DFT results

1. ZnInSbTe in Pca2$_1$, temperature: 600, bands: hse06, carriers: holes, doping: 19: strained cells' levels (r2SCAN, without spin-orbit coupling) deformation potential E$_{def}$ of the valence band 2.1 eV
2. non-crystalline Te$_{0.61}$Sb$_{0.32}$Si$_{0.07}$: r2SCAN+rVV10 (remark: a learned potential made the glass; its conductivities tend to be high) amorphous limit of thermal conductivity (Cahill–Pohl) at 300 K 0.24 W m-1 K-1, high-T Cahill-Watson-Pohl minimum thermal conductivity 0.24 W m-1 K-1, longitudinal elastic wave speed 2.25 km/s, transverse acoustic velocity 1.22 km/s
3. BaCrCl$_4$ in C2/m: r2SCAN+U+rVV10 calculated energy band gap 2.71 eV
4. double perovskite Cs$_2$NaScF$_6$, hole carriers: r2SCAN + SOC (remark: The holes are so heavy that they may hop rather than move in bands, which the calculation assumes) 300 K Seebeck coefficient when doped to 1e+18 carriers per cubic centimeter 831 μV K⁻¹, 300 K Seebeck coefficient when doped to 1e+19 carriers per cubic centimeter 633 μV K⁻¹, 300 K Seebeck coefficient when doped to 1e+20 carriers per cubic centimeter 435 μV K⁻¹, 300 K Seebeck coefficient when doped to 1e+21 carriers per cubic centimeter 242 μV K⁻¹
5. orthorhombic aluminum titanate (010)/tetragonal barium titanate (110) interface: r2SCAN+rVV10 ideal work of separation (W$_{sep}$) 1.40 J m-2, shortest distance across the interface 1.84 Å
6. murchisite (Cr$_5$S$_6$) in P$\bar{3}$1c, (2$\bar{1}$$\bar{1}$4)-oriented surface, top layer 3 S, then 5 Cr: r2SCAN electron work function 4.58 eV
7. Cu2TiSe3 in C2/m, Fe on Cu's site, site 4i at 0.04 0 0.16: r2SCAN with HSE06 band edges ε(0/+) − E$_v$ 0.23 eV, E$_c$ − ε(0/+) 0.60 eV, ε(-/0) − E$_v$ 0.77 eV, E$_c$ − ε(-/0) 0.07 eV
8. Cu$_2$In in C2/c: r2SCAN+rVV10 DOS within ~0.4 eV of E$_F$ 0.268 states/eV per atom
9. Ag$_3$TaSe$_2$S$_2$ in Cmm2: r2SCAN+rVV10 and r2SCAN (remark: signs depend on the cell's orientation) piezoelectric strain coefficient d$_{15}$ 6.9 pC/N, piezoelectric strain coefficient d$_{24}$ -7.9 pC/N, piezoelectric strain coefficient d$_{31}$ 3.1 pC/N, piezoelectric strain coefficient d$_{32}$ -3.1 pC/N, piezoelectric strain coefficient d$_{33}$ -0.1 pC/N
10. amorphous Hf50Lu30La12Si8 oxide: r2SCAN+rVV10 (remark: a learned potential made the glass; this method failed its lab check; its conductivities tend to be low) AF thermal conductivity at 300 K 0.748 W m-1 K-1, thermal diffusivity κ/(ρc) at 300 K 0.312 mm²/s
11. Zr$_2$ZnSi in P2$_1$/m: r2SCAN L* (CIELAB colour) 72, colour parameter a* 2, CIELAB b* (+ yellow, − blue) 1, chroma C* 2
12. TbPtGe in Pnma: r2SCAN bulk modulus B$_0$ 132 GPa
13. trigonal germanium dioxide (01$\bar{1}$1)/rhombohedral alumina (01$\bar{1}$2) interface, coincidence cell 2: r2SCAN+rVV10 shortest distance across the interface 1.75 Å
14. CaCu3Tc4O12 in Im-3: r2SCAN+U noncollinear stabilization energy with the crystal structure held fixed 15.0 meV per magnetic atom, noncoplanar energy gain ΔE vs. the lowest collinear or coplanar spin arrangement 0.0 meV per magnetic atom, net magnetization after relaxing the spin orientations 0.09 T, net magnetisation per magnetic atom with non-collinear spins allowed 0.24 μB
15. Zn$_2$SnTa$_2$O$_8$ in C2/c: r2SCAN m$_e$* 5.10 mₑ
16. K$_2$NaH$_3$ in P$\bar{3}$m1: HSE06 calculated minimum direct band gap 4.59 eV, calculated E$_{gap}$ with SO coupling 4.47 eV
17. Te$_2$Se in P6$_3$mc, Cl-for-Se substitution, in the growth environment that most promotes this defect: r2SCAN+rVV10 with HSE06 band edges ΔE$_f$(q = +1) with the Fermi energy at the VBM -0.28 eV, ΔE$_f$(q = 0) with the Fermi energy at the VBM 0.52 eV, ΔE$_f$(q = -1) with the Fermi energy at the VBM 1.65 eV
18. BaCaPd$_2$Si$_2$ in P4mm: OFR2 DOS within ~0.2 eV of E$_F$ 0.669 states/eV per atom
19. K$_5$H$_4$Cl in R$\bar{3}$m: r2SCAN m$_h$ (∥ ab) 7.5 mₑ, hole effective mass along c 45 mₑ
20. Ti2Se3S in Pm: r2SCAN+rVV10 average Bader volume of Ti 9.3 Å³, average Bader volume of Se 28.1 Å³, average Bader volume of S 25.7 Å³
21. CdInGaGeN$_4$ in P2$_1$: r2SCAN magnetic moment per atom 0.00 μ_B/atom
22. ZrCo2Ge2 in I4/mmm: r2SCAN density of states at the Fermi energy 0.48 per eV per atom
23. Ba$_3$AuO in C2/m: HSE06 calculated energy band gap 0.00 eV
24. Th$_2$S$_5$ in Pbcn, N-for-S substitution, 8d site (0.1, 0.4, 0.15), growth conditions most favorable to the defect: r2SCAN with HSE06 band edges (remark: further charges may be stable) defect formation energy at mid-gap 2.63 eV
25. NaMnAs in P4/nmm: r2SCAN magnetic moment per atom 0.00 μ_B/atom
26. Cs$_2$NaSe$_2$ in C2/m: r2SCAN+rVV10 electron DOS mass m$_{de}$ 1.3 mₑ, electron effective density of states (Nc) at 300 K 3.7e+19 cm⁻³, gap to the next-higher conduction band 0.76 eV, hole effective mass 3.8 mₑ, m*$_{DOS}$,h 4.2 mₑ, effective density of states for holes at T = 300 K 2.1e+20 cm⁻³
27. MgNb2O6 in Pbcn: HSE06+D3 calculated energy band gap 5.32 eV; vs lab value: optical gap = 4.2 eV (single crystal, 15 K, optical absorption edge)
28. wurtzite GeC in P63mc, -0.75% biaxial strain in the (0001) plane: PBEsol (remark: without LO-TO splitting) maximum zone-center phonon frequency (no LO-TO splitting) 760 1/cm
29. Sc$_4$NiPd$_2$Zn in R$\bar{3}$m: r2SCAN interband contribution to ε$_2$ at 0.5 eV 53, interband contribution to ε$_2$ at 0.75 eV 22, interband contribution to ε$_2$ at 1 eV 13, interband contribution to ε$_2$ at 1.25 eV 8.7, interband contribution to ε$_2$ at 1.5 eV 6.6, interband contribution to ε$_2$ at 2 eV 7.2
30. La$_4$CoSn in C2/m: r2SCAN magnetic moment per atom 0.05 μ_B/atom
31. Rh$_2$Ir in P$\bar{3}$m1: r2SCAN volume-normalised absorption cross-section of a small spherical particle in water over 400–700 nm 6.5 μm²/μm³, volume-normalised absorption cross-section of a small spherical particle in water over 700–1350 nm 1.6 μm²/μm³
32. Pd$_4$Ag$_2$ZnGa in P4/mmm: rMS-RPBEl cell volume per atom 15.0 Å³/atom